In the laboratory, LaCo2As2 (I4/mmm, 10 atoms per cell, 298 K, diffraction) shows a volume of the unit cell of 172 Å³.